Calculated properties

We ran GW (G0W0 from HSE06) on Sr$_3$Zn$_2$P$_4$ (space group No. 12) and found that its calculated band-gap energy is 0.63 eV. When gallium(III) telluride (space group No. 9) is calculated with r²SCAN+rVV10 and r²SCAN, the Froehlich coupling parameter of the electron polaron is 0.350, the polaron binding energy E$_{pol}$ (electron) is 6.7 meV, the polaron-renormalized electron effective mass is 0.26 m_0, the Fröhlich coupling constant α for holes is 0.407 and the hole polaron stabilization energy is 8.1 meV. When La$_3$LuSe$_6$ (space group No. 58) is calculated with optB88-vdW, the heat of formation is -2.08 eV atom⁻¹. When germanium diselenide (space group No. 137) (gap: HSE06, wavelength: 589, thickness: 500) is calculated with r2SCAN, the calculated Kane parameter E$_p$ for the transition across the lowest direct bandgap is 1.96 eV. When MnTi$_4$Te$_8$ (space group No. 12) is calculated with r²SCAN+rVV10, the unscreened plasma frequency is 1.59 eV, the RMS Fermi velocity is 2.37 ×10⁵ m/s, the ρ$_0$ × λ is 52.7 ×10⁻¹⁶ Ω m², the minimum unscreened plasma frequency is 1.03 eV, the plasma frequency along the direction where it is highest is 1.83 eV and the ρλ product along the best axis is 41.9 ×10⁻¹⁶ Ω m². We ran r²SCAN+rVV10 and r²SCAN on barium thiosilicate (space group No. 62) and found that its Froehlich coupling parameter of the electron polaron is 3.13, its polaron binding energy E$_{pol}$ (electron) is 78 meV and its average LO phonon energy is 24 meV. We ran r2SCAN on Ni$_2$In$_3$ (space group No. 164) and found that its heat of formation is -0.22 eV atom⁻¹. In the lab, Ni2In3 (P-3m1) shows a formation enthalpy of -104 kJ/mol (at 298 K). We ran r²SCAN+rVV10 on aluminum antimonide (space group No. 136) (at T = 600 K) and found that its 50% thermal conductivity accumulation frequency is 50 cm-1 and its 90% thermal conductivity accumulation frequency is 97 cm-1. When Rb$_3$PCl$_6$ (space group No. 14) is calculated with r²SCAN+rVV10, the E_above_hull is 75 meV atom⁻¹, the cohesive energy E$_c$ is 3.04 eV atom⁻¹ and the calculated density is 2.72 g cm⁻³. We ran r²SCAN+rVV10 on Rb$_3$Na$_2$I$_3$Cl$_2$ (space group No. 139) and found that its heat of formation is -1.82 eV atom⁻¹. We ran r²SCAN + spin-orbit coupling on hole carriers in vacancy-ordered double perovskite cesium tellurium iodide (remark: The undoped crystal's own electrons and holes change the coefficient by 10 μV/K or more up to 10¹⁸ per cm³ at 900 K, and the second set's often at heavier doping and lower temperature too. Those values hang on the gap, and on giving electrons and holes the same relaxation time. r2SCAN usually makes a gap too narrow. HSE06 gives these bands a gap of 1.58 eV) and found that its max. power factor/τ (T = 300 K) is 18 ×10¹⁰ W/(m K² s), its max. power factor/τ (T = 600 K) is 25 ×10¹⁰ W/(m K² s) and its max. power factor/τ (T = 900 K) is 27 ×10¹⁰ W/(m K² s). We ran r2SCAN on BaNi$_2$Ge$_2$(100) surface (space group No. 62) (top layer 2 Ge, then BaNi$_2$) and found that its work function is 4.10 eV. We ran r2SCAN on Ba$_5$Zn$_4$In (space group No. 123) and found that its imaginary part of the interband dielectric function at 3 eV is 3.5 and its imaginary part of the interband dielectric function at 5 eV is 3.1. When a P$_{\mathrm{S}}$ center in anorpiment (arsenic trisulfide) (crystallographic site 2i, (x, y, z) = (0.31, 0.78, 0.62)) is calculated with r²SCAN+rVV10 with HSE06 band edges, the emission bandwidth at room temperature for electron capture by a center of charge 0 is 0.32 eV. We ran r2SCAN on thortveitite-type scandium pyrogermanate (remark: without LO-TO splitting) and found that its top zone-centre optical mode is 1032 cm-1. When LaCuAlGe$_2$ (space group No. 119) is calculated with r2SCAN, the magnitude of the Cu quadrupole coupling constant is 6.54 MHz, the highest zero-field quadrupole resonance frequency of the Cu nuclei is 3.27 MHz, the aluminum electric field gradient (V$_{zz}$) is -0.27 ×10²¹ V/m², the aluminum electric field gradient (EFG) asymmetry parameter is 0.00, the magnitude of the Al quadrupole coupling constant is 0.942 MHz and the highest zero-field quadrupole resonance frequency of the Al nuclei is 0.282 MHz.